Calculated properties

## In$_{2}$Al$_{2}$N$_{2}$PAs (Pmm2, No. 25), +2% biaxial strain in (100), no Poisson relaxation
PBEsol results
frequency of the lowest Γ-point optical mode (negative values denote imaginary frequencies): 81.19 cm-1

## HgPbSSe (P3m1, No. 156)
PET-OMat-S (machine-learned potential) results
frequency of the lowest Γ-point optical mode (negative values denote imaginary frequencies): 15.49 cm-1

## NbCsNa$_{2}$O$_{4}$ (I$\bar{4}$2m, No. 121), -3% biaxial strain in (001), no Poisson relaxation
HSE06 results
frequency of the lowest Γ-point optical mode (negative values denote imaginary frequencies): 94.42 cm-1

## NiTaSi (F$\bar{4}$3m, No. 216), biaxial ε$_{∥}$ = -2%, (001) plane
HSE06 results
frequency of the lowest Γ-point optical mode (negative values denote imaginary frequencies): 234.5 cm-1

## CdAs$_{2}$ (I4$_{1}$22, No. 98), [001] axis strained uniaxially by +1.6%
LDA results
frequency of the lowest Γ-point optical mode (negative values denote imaginary frequencies): 49.48 cm-1

## ZnS (R3m, No. 160), biaxial ε$_{∥}$ = +1.5%, (0001) plane
PBEsol results
frequency of the lowest Γ-point optical mode (negative values denote imaginary frequencies): 56.46 cm-1

## BiCd$_{6}$Ba$_{2}$Sb (Amm2, No. 38)
PBEsol results
frequency of the lowest Γ-point optical mode (negative values denote imaginary frequencies): 30.31 cm-1

## CsO$_{2}$Cl (Cmcm, No. 63)
r²SCAN results
frequency of the lowest Γ-point optical mode (negative values denote imaginary frequencies): 25.18 cm-1
mean electronic dielectric constant ε$_{∞}$: 2.503
directionally averaged long-wavelength refractive index: 1.582

## CH$_{2}$ClF (P2$_{1}$, No. 4), under 1 GPa pressure
r2SCAN+D3(BJ) results
frequency of the lowest Γ-point optical mode (negative values denote imaginary frequencies): 73.20 cm-1

## TlGa3Al2N6 (P3m1)
SevenNet-0 (machine-learned potential) results
frequency of the lowest Γ-point optical mode (negative values denote imaginary frequencies): 47.46 cm-1

## AuCd-type PtMo, +2.4% shear deformation between [010] and [001]
HSE06 results
frequency of the lowest Γ-point optical mode (negative values denote imaginary frequencies): 98.11 cm-1

## RbSrCO3F (P-6m2), -1% biaxial strain in the (10-10) plane
PBEsol results
frequency of the lowest Γ-point optical mode (negative values denote imaginary frequencies): 84.30 cm-1
mean electronic dielectric constant ε$_{∞}$: 2.464
directionally averaged long-wavelength refractive index: 1.570

## W$_{2}$TaS$_{4}$ (C2/m, No. 12), with the lattice vectors of VW$_{2}$S$_{4}$
PBEsol results
frequency of the lowest Γ-point optical mode (negative values denote imaginary frequencies): 132.5 cm-1

## TiHf$_{2}$S$_{5}$Se (Cm, No. 8), [100] axis strained uniaxially by +4.5%
PET-OMAD-S+D3(BJ) (machine-learned potential) results
frequency of the lowest Γ-point optical mode (negative values denote imaginary frequencies): 57.16 cm-1

## NiCo3 (Pmmm)
MACE-MPA-0 (machine-learned potential) results
frequency of the lowest Γ-point optical mode (negative values denote imaginary frequencies): 145.0 cm-1

## NiRhHg$_{3}$Mg (C2/m, No. 12)
PBEsol results
frequency of the lowest Γ-point optical mode (negative values denote imaginary frequencies): 26.80 cm-1

## MnCa$_{2}$O$_{3}$ (Immm, No. 71)
HSE06 results
frequency of the lowest Γ-point optical mode (negative values denote imaginary frequencies): 174.1 cm-1

## Cd$_{3}$Pb$_{3}$S$_{2}$Te$_{4}$ (P4mm, No. 99)
PET-OMat-S (machine-learned potential) results
frequency of the lowest Γ-point optical mode (negative values denote imaginary frequencies): -96.88 cm-1

## GaInNa$_{2}$Se$_{4}$ (I$\bar{4}$, No. 82), under 0.5 GPa pressure
PBEsol results
frequency of the lowest Γ-point optical mode (negative values denote imaginary frequencies): 47.08 cm-1

## Al$_{4}$V$_{4}$Nb$_{3}$Ta (Pmm2, No. 25), biaxial ε$_{∥}$ = +1%, (001) plane
PBEsol results
frequency of the lowest Γ-point optical mode (negative values denote imaginary frequencies): 81.36 cm-1

## Ba$_{4}$GeP (P4/mmm, No. 123), +1.8% shear deformation between [110] and [001]
HSE06 results
frequency of the lowest Γ-point optical mode (negative values denote imaginary frequencies): 31.82 cm-1

## Pb$_{2}$NiRhCa (I$\bar{4}$m2, No. 119)
SevenNet-l3i5 (machine-learned potential) results
remark: doubtful: it relaxed to a cell whose proportions differ from the given one's by over 8%
frequency of the lowest Γ-point optical mode (negative values denote imaginary frequencies): -37.44 cm-1

## ceria (CeO2) (Fm-3m), -0.8% biaxial strain in the (001) plane
PBEsol results
frequency of the lowest Γ-point optical mode (negative values denote imaginary frequencies): 287.7 cm-1
lattice thermal conductivity (κ$_{xx}$ + κ$_{yy}$ + κ$_{zz}$)/3 at 300 K: 17.66 W m⁻¹ K⁻¹
phonon thermal conductivity perpendicular to the c-axis at 300 K: 17.70 W m⁻¹ K⁻¹
c-axis phonon thermal conductivity κ$_{ph}$ at T = 300 K: 17.58 W m⁻¹ K⁻¹
κ$_{l}$,avg (300 K, no isotope scattering): 17.70 W m⁻¹ K⁻¹
experiment: unstrained CeO2 (Fm-3m): thermal conductivity 11.5 W/(m K) (ceramic, 311 K, bulk density 6.20 g/cm3, not fully dense), thermal conductivity 10.8 W/(m K) (300 K), thermal conductivity 12.1 W/(m K) (typical insulator ceramic)

## rock-salt InSe (Fm-3m), +1.5% biaxial strain in the (001) plane
PET-OMAD-S (machine-learned potential) results
frequency of the lowest Γ-point optical mode (negative values denote imaginary frequencies): 80.60 cm-1

## SrCu2Se2 (I4/mmm)
PET-MAD-S 1.6 (machine-learned potential) results
frequency of the lowest Γ-point optical mode (negative values denote imaginary frequencies): 80.75 cm-1

## Mo$_{6}$Ta (R$\bar{3}$m, No. 166)
MACE-MPA-0 (machine-learned potential) results
frequency of the lowest Γ-point optical mode (negative values denote imaginary frequencies): 147.2 cm-1

## tI16-B$_{2}$CO, under 2.5 GPa pressure
PBEsol results
frequency of the lowest Γ-point optical mode (negative values denote imaginary frequencies): 409.0 cm-1
mean electronic dielectric constant ε$_{∞}$: 5.132
directionally averaged long-wavelength refractive index: 2.265
birefringence (n$_{e}$ − n$_{o}$): 0.016

## Cu$_{2}$BeBr$_{4}$ (I$\bar{4}$2m, No. 121)
PBEsol results
frequency of the lowest Γ-point optical mode (negative values denote imaginary frequencies): 52.10 cm-1
mean electronic dielectric constant ε$_{∞}$: 4.508
directionally averaged long-wavelength refractive index: 2.123
birefringence (n$_{e}$ − n$_{o}$): -0.017

## Be4Te3O (P-43m)
LDA results
frequency of the lowest Γ-point optical mode (negative values denote imaginary frequencies): 98.25 cm-1

## In4GaPAs4 (R3m), +4.5% biaxial strain in the (0001) plane, other dimensions held
r²SCAN results
frequency of the lowest Γ-point optical mode (negative values denote imaginary frequencies): 35.82 cm-1

## RhLaLiSb (F$\bar{4}$3m, No. 216)
optB88-vdW results
frequency of the lowest Γ-point optical mode (negative values denote imaginary frequencies): 92.85 cm-1

## ZnLuGe (P6$_{3}$/mmc, No. 194)
r²SCAN results
remark: doubtful: it relaxed to a cell whose proportions differ from the given one's by over 8%
frequency of the lowest Γ-point optical mode (negative values denote imaginary frequencies): 49.64 cm-1